First-principles data

1. Ni3S4 (space group Fd-3m): r2SCAN meta-GGA E_f -0.48 eV per atom [experimental value: formation enthalpy = -301.1 kJ/mol (298.15 K, assessed value in thermochemical tables)]
2. KMnPuSe3 (space group Cmcm): r²SCAN+rVV10 CBM effective mass 9.70 m0
3. VNi2Pd (space group I4/mmm): r2SCAN meta-GGA ε_1 at 633 nm -0.64, imaginary dielectric function ε_2(633 nm) 54
4. LaAlxLu1−xO3 (x = 0.5)/KTaxNb1−xO3 (x = 0.75) heterojunction, pseudomorphic on KTa0.75Nb0.25O3(001): a dielectric-dependent hybrid with spin–orbit coupling calculated energy gap of LaAl0.5Lu0.5O3 6.486 eV, calculated energy gap of KTa0.75Nb0.25O3 3.450 eV
5. ordered Ge0.1875Si0.8125 (space group P1): HSE06 with spin–orbit coupling undoped Seebeck coefficient α at 600 K (scattering rate ∝ DOS) 59 μV/K, undoped Seebeck coefficient α at 900 K (scattering rate ∝ DOS) 55 μV/K
6. Ba2TiPoO6 (space group Fm-3m): HSE06 hybrid DFT calculated direct band gap 3.37 eV, calculated band gap with SOC 2.55 eV, calculated lowest direct energy gap with spin–orbit effects 2.55 eV
7. LaScO2S (space group P4mm), n-type conduction: r²SCAN with spin–orbit coupling absolute Seebeck coefficient S(T = 300 K) at doping level N = 1e+18 cm⁻³ -548 μV/K, absolute Seebeck coefficient S(T = 300 K) at doping level N = 1e+19 cm⁻³ -351 μV/K, absolute Seebeck coefficient S(T = 300 K) at doping level N = 1e+20 cm⁻³ -168 μV/K, absolute Seebeck coefficient S(T = 300 K) at doping level N = 1e+21 cm⁻³ -72 μV/K
8. CuAlOSe (space group P4/nmm): r2SCAN meta-GGA E_f -1.22 eV per atom